Calculated properties

formula & space group & method & result & lab value \\
\hline
Ca4As2S & I-42d & the RPA on formation and cohesion (on r²SCAN's orbitals) & E$_{coh}$ (RPA) 3.67 eV atom⁻¹ & - \\
CrB-type HfAl & - & the RPA on formation and cohesion (on r²SCAN's orbitals) & E$_{coh}$ (RPA) 5.18 eV atom⁻¹; RPA energy of formation ΔE$_{f}$ -0.39 eV atom⁻¹ & formation enthalpy -79.79 kJ/mol (direct synthesis calorimetry) \\
C$_{4}$P$_{2}$F$_{12}$ & #2 & the RPA on formation and cohesion (on r²SCAN's orbitals) & E$_{coh}$ (RPA) 3.84 eV atom⁻¹; RPA energy of formation ΔE$_{f}$ -1.40 eV atom⁻¹ & - \\